Simulation summary

Calculations on Al<sub>2</sub>BeYB (I4mm) with r2SCAN yield a density of 3.79 g/cc, a crystal binding energy relative to isolated atoms of 4.62 eV per atom and a total density of states (TDOS) at E<sub>F</sub> of 0.086 per eV per atom.
Calculations on Ga<sub>2</sub>P<sub>3</sub>O<sub>9</sub>F<sub>3</sub> (P1) with PBE yield an average volume per atom of 18.3 Å³/atom.
Calculations on Al<sub>2</sub>ScN<sub>3</sub> (P3m1) (+3% strain applied along the [0001] axis) with PBEsol yield an average volume per atom of 11.9 Å³/atom.
Calculations on LaHTe (P4/nmm) with r2SCAN+rVV10 yield a density of 6.59 g/cc, a ΔE vs. competing phases of 81 meV per atom and a crystal binding energy relative to isolated atoms of 4.45 eV per atom.
Calculations on NaZnF<sub>3</sub> (sodium zinc fluoride) (Pm-3m) with PBEsol yield a lowest Γ-point phonon frequency excluding acoustic modes (imaginary reported as negative) of -82.77 cm⁻¹, a mean clamped-ion dielectric constant of 2.259, a n<sub>avg</sub> (long-wavelength limit, mean over directions) of 1.503 and an optical birefringence (extraordinary minus ordinary) of 0.000. Experiment gives NaZnF3 (Pnma) a refractive index of 1.44 (powder, at 589 nm, grain immersion in white light).
Calculations on CrCoSm<sub>2</sub>O<sub>6</sub> (P2<sub>1</sub>/m) with r2SCAN yield a density of 7.70 g/cc and a ΔE vs. competing phases of 2 meV per atom.
Calculations on ReRbO<sub>2</sub>Cl<sub>4</sub> (P1) with r2SCAN yield a formation energy of -1.42 eV per atom.
Calculations on MoNa<sub>3</sub>O<sub>3</sub>N (Pmn2<sub>1</sub>) with HSE06 yield a calculated energy gap of 5.03 eV.
With r2SCAN, we obtain for AgCuCs<sub>4</sub>P<sub>2</sub> (C2/m) (temperature: 300) a maximum directional lattice thermal conductivity at 300 K from the Boltzmann transport equation with r2SCAN of 0.75 W/m·K, a lowest directional κ<sub>L</sub> at 300 K (r2SCAN, phonon BTE) of 0.57 W/m·K, a κ<sub>L</sub>,max/κ<sub>L</sub>,min at 300 K (r2SCAN, BTE) of 1.34, an isotopically pure average lattice thermal conductivity at 300 K (r2SCAN, BTE) of 0.65 W/m·K, a mode-averaged phonon linewidth normalized by frequency at 300 K with the r2SCAN meta-GGA of 5.1 % and an off-diagonal share of κ<sub>lat</sub> at 300 K with the r2SCAN meta-GGA of 19 %.
Calculations on SiGe (P3m1) (under biaxial strain of +3.6% in the (0001) plane) with Tersoff (force field) yield a lowest Γ-point phonon frequency excluding acoustic modes (imaginary reported as negative) of 92.83 cm⁻¹.
With r2SCAN+rVV10, we obtain for HfZrBr4 (P-6m2) an average volume per atom of 24.4 Å³/atom.
Calculations on spinel manganese ferrite with PBEsol (remark: not the ground state) yield a magnetization M of 1.64 μB/atom. As measured, it has a saturation moment per atom of 0.714 μB (spinel).